How well do first-principles methods describe cubic Laves phase PuNi2 (Fd-3m)?

Density: expt.: 13.1 g/cm³ (Cu2Mg type, X-ray) | calculated: GGA-PBE 13.24 g/cm³; r²SCAN 13.46 g/cm³
Volume: expt.: 15.29 Å³/atom (diffraction) | calculated: GGA-PBE 15.11 Å³/atom; r²SCAN 14.86 Å³/atom